DFT results

Within DFT (r2SCAN), SrCuSeF [P4/nmm] (-0.75% biaxial strain in the (001) plane) is found to have a lattice parameter a of 4.024 Å, a lattice parameter c of 8.925 Å, a ρ of 5.726 g cm⁻³, a mean nearest-neighbour (NN) spacing of 2.492 Å, a smallest first-neighbour distance of copper of 2.511 Å and a maximum distance from Cu to its first-shell neighbors of 2.511 Å. Experiment gives unstrained SrCuSeF (P4/nmm) a = 4.063, c = 8.842 Å (diffraction).

Sc8AsP5S2 [Immm] was studied in DFT (r2SCAN), where its lattice parameter a equals 7.513 Å, its length of lattice vector b equals 7.513 Å, its lattice parameter c equals 10.62 Å, its ρ equals 3.623 g cm⁻³ and its mean nearest-neighbour (NN) spacing equals 2.643 Å.

Within rev-vdW-DF2, chalcopyrite AgGaS2 [I-42d] is found to have a lattice parameter a of 5.754 Å and a lattice parameter c of 10.478 Å. As measured, it has a = 5.757 Å.

Cd$_{5}$S$_{3}$Se$_{2}$ [No. 119] (under uniaxial strain of +1% in the [001] direction) was studied in hybrid DFT (HSE06), where its lattice parameter a equals 4.219 Å, its lattice parameter c equals 30.21 Å, its ρ equals 5.041 g cm⁻³, its mean nearest-neighbour (NN) spacing equals 2.586 Å, its smallest first-neighbour distance of cadmium equals 2.559 Å and its maximum distance from Cd to its first-shell neighbors equals 2.648 Å.

Within DFT (r2SCAN), MgPd$_{6}$Zn$_{5}$ [No. 65] is found to have a lattice parameter a of 4.115 Å, a length of lattice vector b of 12.38 Å, a lattice parameter c of 6.668 Å, a ρ of 9.672 g cm⁻³, a mean nearest-neighbour (NN) spacing of 2.633 Å and a shortest interatomic distance d$_{min}$ of 2.622 Å.

$\mathrm{Mn_{Al}}$ in Nb$_{2}$AlC MAX phase (1 of 8 replaced) was studied in DFT (r2SCAN), where its lattice parameter a equals 3.104 Å, its lattice parameter c equals 14.02 Å, its avg. dopant–NN distance (12 neighbors) equals 3.003 Å and its change in average atomic volume equals 0.424 %.

pyrite-type manganese ditelluride [No. 205] was studied in BLYP, where its lattice parameter a equals 7.078 Å. In the lab, it shows a = 6.95 Å (C2 (pyrite type), diffraction).

MgAgP [No. 129] was studied in DFT (r2SCAN), where its lattice parameter a equals 3.958 Å, its lattice parameter c equals 6.762 Å, its ρ equals 5.115 g cm⁻³, its mean nearest-neighbour (NN) spacing equals 2.618 Å and its average nearest-neighbor distance around P (CN = 9) equals 2.756 Å.

palladium thiophosphate (Pd$_{3}$P$_{2}$S$_{8}$) [No. 164] was studied in PBE+D3, where its lattice parameter a equals 6.805 Å and its lattice parameter c equals 7.261 Å. Measurements on it find a = 6.836, c = 7.239 Å (trigonal, single crystal).

AuMg2AlTe4 [I-42m] (at 1.5 GPa) was studied in DFT-PBEsol, where its lattice parameter a equals 6.255 Å, its lattice parameter c equals 12.41 Å, its ρ equals 5.356 g cm⁻³, its mean nearest-neighbour (NN) spacing equals 2.654 Å and its average of the 4 shortest interatomic distances from the Au site equals 2.716 Å.

Ir$_{6}$InAl [No. 123] was studied in DFT (r2SCAN), where its lattice parameter a equals 3.896 Å and its lattice parameter c equals 7.775 Å.

Ag$_{2}$HgSiS$_{2}$Se$_{2}$ [No. 5] was studied in DFT (r2SCAN), where its lattice parameter a equals 13.01 Å, its length of lattice vector b equals 5.686 Å, its lattice parameter c equals 5.723 Å, its ρ equals 5.788 g cm⁻³, its mean nearest-neighbour (NN) spacing equals 2.331 Å and its lattice angle β of the conventional cell equals 115.4 degrees.

Within DFT-PBEsol, Li$_{3}$CeSb$_{2}$ [No. 164] is found to have a lattice parameter a of 4.540 Å, a lattice parameter c of 7.236 Å, a ρ of 5.201 g cm⁻³, a mean nearest-neighbour (NN) spacing of 2.815 Å and a shortest interatomic distance d$_{min}$ of 2.715 Å.

tantalum pentoxide (Ta$_{2}$O$_{5}$) [No. 59] (under uniaxial strain of +1% in the [100] direction) was studied in DFT-PBEsol, where its lattice parameter a equals 3.884 Å, its length of lattice vector b equals 12.95 Å, its lattice parameter c equals 3.864 Å, its ρ equals 7.552 g cm⁻³, its mean nearest-neighbour (NN) spacing equals 1.936 Å and its smallest first-neighbour distance of tantalum equals 1.903 Å. Measurements on unstrained Ta2O5 (β, orthorhombic) find a density of 8.18 g/cm³.

Within PBE0, Gd2CuO4 [I4/mmm] is found to have a lattice parameter a of 3.887 Å and a lattice parameter c of 11.860 Å. In experiments on it, a = 3.89, c = 11.8 Å (diffraction).

ScAu [Pm-3m] was studied in DFT-PBEsol, where its lattice parameter a equals 3.355 Å. Experiment gives it a = 3.37 Å (diffraction).